CsPtO6I (P312) by MACE-MPA-0 (machine-learned potential) => bulk modulus B 29 GPa
blödite (Na2Mg(SO4)2·4H2O) by DFT (r2SCAN) => bulk modulus B 38 GPa [lab value: bulk modulus = 36 GPa (by x-ray diffraction under pressure, on a single crystal)]
MgPtGa5 (P4/mmm) by DFT (r2SCAN) => bulk modulus B 84 GPa
HfGaS (P4/nmm) by PET-OMAD-S (machine-learned potential) => bulk modulus B 128 GPa
FeAl (Pm-3m) by DFT-PBEsol => bulk modulus B 191 GPa [lab value: bulk modulus = 138 GPa (298 K, isothermal)]
CaLa2Se3 (P-3m1) by SevenNet-0 (machine-learned potential) => bulk modulus B 59 GPa
rock-salt SrSe (Fm-3m) by OFR2 => bulk modulus B 48 GPa [lab value: bulk modulus = 45 GPa]
La4RhInGe4 (C2/m) by DFT (r2SCAN) => bulk modulus B 70 GPa
YCu2Al (P63/mmc) by DFT (r2SCAN) => bulk modulus B 90 GPa
Pd2Ag (I4/mmm) by PET-OMat-S (machine-learned potential) => bulk modulus B 135 GPa
AgZn8 (C2/m) by DFT (r2SCAN) => bulk modulus B 96 GPa
Sc3IrC4 (C2/m) by DFT (r2SCAN) => bulk modulus B 202 GPa
Ba2SrCa (Cmmm) by DFT-PBEsol => bulk modulus B 11 GPa
Rb2SiS3 (C2/m) by r²SCAN+rVV10 => bulk modulus B 21 GPa
Rb3CuTe2 (R-3c) by r²SCAN+rVV10 => bulk modulus B 15 GPa
Al5BNP3As2 (Pm) by PET-OMAD-S (machine-learned potential) => bulk modulus B 92 GPa
TaMoN (P4/nmm) by PET-OMat-S (machine-learned potential) => bulk modulus B 302 GPa
InGa4P5 (R3m) by GFN1-xTB (tight binding) => bulk modulus B 71 GPa
CsRbH4P2 (Pm) by DFT-PBEsol => bulk modulus B 11 GPa
Mg5In (Amm2) by DFT-PBEsol => bulk modulus B 40 GPa
Ca2IrO3 (Immm) by DFT (r2SCAN) => bulk modulus B 124 GPa
La2Ge2Te (R-3m) by hybrid DFT (HSE06) => bulk modulus B 62 GPa
FeRhIrPt (Pmmm) by DFT (r2SCAN) => bulk modulus B 269 GPa
HfRh2Cu (P4/mmm) by DFT (r2SCAN) => bulk modulus B 211 GPa